First-principles data

- IrRhHf<sub>2</sub>As<sub>2</sub> (Pm, No. 6), Si-on-As substitution (Si<sub>As</sub>), Wyckoff position 1b at (0.62, 0.5, 0.38), most favourable chemical potential limit for the defect: r²SCAN with HSE06 band edges formation energy E<sub>f</sub> of the defect with charge 0 for a Fermi level at the top of the valence band 0.82 eV, formation energy E<sub>f</sub> of the defect with charge -1 for a Fermi level at the top of the valence band 0.83 eV
- CuHfSc<sub>2</sub> (P4/mmm, No. 123), (1 1 0) surface, 4.4 Å thick film: DFT (r2SCAN) average nearest-neighbour interatomic distance 2.650 Å, extent of the slab's atomic coordinates along the surface normal 2.206 Å, shortest interatomic distance 2.573 Å
- I4/mmm TiAl3(101) on P63mc CdS(10-10), fit 2: r²SCAN+rVV10 (remark: this method failed a lab check: work of separation) work of separation 1.47 J m⁻²
- GaCr<sub>2</sub>Ti (Fm-3m, No. 225), double counting: fixed, bands: pbesol, kelvin: 600: PBEsol+DMFT at 600 K with a fixed double counting smaller of the magnetic-ion shares of the valence and conduction band edge states in DMFT, taken as 0 when no gap exists or a wide band sets it 0.00 %
- Ag<sub>3</sub>RuMg<sub>4</sub> (P4/mmm, No. 123): LDA (VWN) density of states within about 0.2 eV of the Fermi energy 0.569 states/eV per atom
- CdMgO<sub>2</sub> (Pmmn, No. 59), (0 1 0) surface, 9.0 Å thick film: r²SCAN+D3(BJ) surface electron affinity (EA) 3.22 eV
- Sb<sub>2</sub>S<sub>2.25</sub>Se<sub>0.75</sub> (Pnma, No. 62), random solid solution: hybrid DFT (HSE06) gap from the valence-band maximum to the conduction-band edge at zone-boundary k = (0.5, 0, 0) 1.94 eV, conduction band edge near k = (0.04, 0.28, 0.01) relative to the VBM 2.01 eV
- MgCrN2 (R-3m), j: 0.64, double counting: following, bands: pbesol, kelvin: 600: PBEsol+DMFT at 600 K with J = 0.64 eV, paramagnetic band gap of the paramagnetic state from DMFT 0.0 eV, DMFT quasiparticle mass enhancement m*/m<sub>b</sub> 2.37, DMFT electronic specific heat coefficient per formula unit 7.0 mJ/(mol K²), largest screened local moment along one axis from paramagnetic DMFT 1.19 μ_B, maximum instantaneous local moment along a single axis (DMFT) 2.17 μ_B
- NbC on GaSb(110): DFT (r2SCAN) interfacial energy 1.19 J m⁻²
- Ga<sub>2</sub>Ca<sub>5</sub>N<sub>4</sub> (Cmce, No. 64), 600 K: DFT (r2SCAN) (remark: metallic, and in good metals electrons carry most of the heat; the lattice part leaves out scattering by electrons, so may be too high) lattice thermal conductivity (κ<sub>l</sub>) along [100] 2.6 W/mK, lattice thermal conductivity along the b axis 2.7 W/mK, κ<sub>ph</sub> ∥ c 2.1 W/mK
- SbS (P-3m1, No. 164): HSE06 + SOC intrinsic carrier density at room temperature 1.2e+19 cm⁻³, intrinsic carrier density at 600 K 3.6e+19 cm⁻³, intrinsic carrier density at 900 K 6.2e+19 cm⁻³
- Au<sub>2</sub>Sr<sub>4</sub>BaO<sub>8</sub> (I4/mmm, No. 139), F-on-O substitution (F<sub>O</sub>): hybrid DFT (HSE06) (+1/-1) charge transition level above the VBM 1.71 eV, (+1/-1) charge transition level below the CBM 1.31 eV
- Fm-3m InTe(100)/Fm-3m TiN(100): r²SCAN+rVV10 work of separation 0.865 J m⁻², minimum distance across the interface d<sub>min</sub> 2.90 Å, ΔΦ (film relative to the substrate) 1.49 eV
- Ga<sub>2</sub>Au<sub>8</sub>Ag (C2/m, No. 12): DFT (r2SCAN) shortest Au–Ga bond length 2.60 Å, shortest Ag–Au bond length 2.86 Å
- zircon terbium vanadate: SCAN elastic stiffness constant C<sub>33</sub> 328 GPa, elastic stiffness constant C<sub>44</sub> 48.2 GPa, elastic stiffness constant C<sub>66</sub> 16.5 GPa; vs expt.: C66 13.1 GPa
- AlSb(001) contacted by ZrN: r²SCAN with HSE06 band edges (remark: this method failed a lab check: a barrier's change between two contacts on one III–V crystal; this method failed a lab check: a barrier's change between two nitrides or other such compounds on Si or Ge) n-type Schottky barrier height 1.23 eV, p-type Schottky barrier height 0.343 eV
- CuLuGe (P-6m2, No. 187): DFT (r2SCAN) current spin polarization (I<sub>maj</sub> − I<sub>min</sub>)/(I<sub>maj</sub> + I<sub>min</sub>) 0.00 %, minimum plasma energy ħω_p over all directions 4.04 eV, max. eigenvalue of the ω<sub>p</sub> tensor 7.57 eV, electron mean free path–resistivity product λρ_0 12.1 10⁻¹⁶ Ω m², ρ<sub>0λ</sub> along the optimal transport axis 6.3 10⁻¹⁶ Ω m², worst-axis ρλ product 22.7 10⁻¹⁶ Ω m²
- Sn<sub>4</sub>Cu<sub>4</sub>Y<sub>3</sub> (Immm, No. 71): DFT (r2SCAN) principal EFG component V<sub>zz</sub> at the Cu site -1.82 ×10²¹ V/m², EFG asymmetry parameter η at the Cu site 0.69, magnitude of C<sub>Q</sub>(Cu) 9.68 MHz, position of the highest-frequency peak in the copper NQR spectrum 5.21 MHz
- Fe<sub>2</sub>LiOF<sub>5</sub> (Pc, No. 7): hybrid DFT (HSE06) highest Fe on-site moment magnitude within atom-centered spheres 3.90 μ_B
- Zr2WSi2 (P4/mbm): HSE12 density of states within about 0.2 eV of the Fermi energy 0.231 states/eV per atom
- MgBa (Pmma, No. 51): hybrid DFT (HSE06) calculated energy gap 0.00 eV
- Al<sub>2</sub>Cu<sub>2</sub>Sr (I4/mmm, No. 139): DFT (r2SCAN) Cu 3d electron count per atom (filled states) 9.8, normalized first moment of the occupied Cu 3d projected density of states about E<sub>F</sub> -3.27 eV, Al 3p electron count per atom (filled states) 2.6, normalized first moment of the occupied Al 3p projected density of states about E<sub>F</sub> -2.74 eV
- Rh2ZnB (Cmcm), (110) surface, 8.4 Å film: hybrid DFT (HSE06) (remark: doubtful: it includes the strain energy of another functional's geometry) surface energy γ 2.06 J m⁻²
- Ag3Te (I4/mmm), (100) surface, 8.5 Å film: DFT (PBEsol) calculated energy gap 0.00 eV
- TiHfSi<sub>2</sub>As<sub>2</sub> (P4mm, No. 99): DFT (r2SCAN) absorption cross section per particle volume (C<sub>abs</sub>/V) for a small sphere immersed in water, 400 to 700 nm 9.0 μm²/μm³, absorption cross section per particle volume (C<sub>abs</sub>/V) for a small sphere immersed in water, 700 to 1350 nm 6.3 μm²/μm³
- strontium thiogallate (Fddd, No. 70): hybrid DFT (HSE06) unit cell dimension a 12.261 Å, cell length b 20.629 Å, length of lattice vector c 21.141 Å; vs expt.: a = 12.222, b = 20.501, c = 20.843 Å (orthorhombic layered, single crystal, 293 K, Fddd setting, single-crystal XRD, on the paper's own axes)
- CrSr<sub>2</sub>O<sub>4</sub>Cl (Pbcm, No. 57): r²SCAN+U principal EFG component V<sub>zz</sub> at the Cr site -5.31 ×10²¹ V/m², EFG asymmetry parameter η at the Cr site 0.41, magnitude of C<sub>Q</sub>(Cr) 19.3 MHz, position of the highest-frequency peak in the chromium NQR spectrum 9.89 MHz, principal EFG component V<sub>zz</sub> at the Cl site -2.76 ×10²¹ V/m², EFG asymmetry parameter η at the Cl site 0.40
- SnNiSc (P6<sub>3</sub>mc, No. 186): hybrid DFT (HSE06) (remark: doubtful: it includes the strain energy of another functional's geometry) formation energy per atom -0.67 eV per atom
- Al<sub>2</sub>La<sub>6</sub>CO (Fm-3m, No. 225): DFT (r2SCAN) interband part of Im ε(ω) at a photon energy of 3 eV 8.3, interband part of Im ε(ω) at a photon energy of 5 eV 5.9
- Ru<sub>8</sub>GeSi<sub>7</sub> (Pm-3m, No. 221): DFT (PBEsol) Wulff-averaged surface energy 1.87 J m⁻², particle flatness (Wulff model) 1, equilibrium crystal shape (ECS) elongation 1, sphericity Ψ of the equilibrium particle shape 0.93, ΔE<sub>f</sub> (5 nm particle) -0.469 eV per atom
- InSnAu<sub>2</sub> (Fm-3m, No. 225): AM05 density of states within about 0.2 eV of the Fermi energy 0.426 states/eV per atom, mean Fermi speed 12.85 10⁵ m/s
- Ti2CoAl (F-43m): DFT (LDA) minimum optical phonon frequency ω<sub>min</sub> at the Γ point (imaginary modes negative) 167.2 cm⁻¹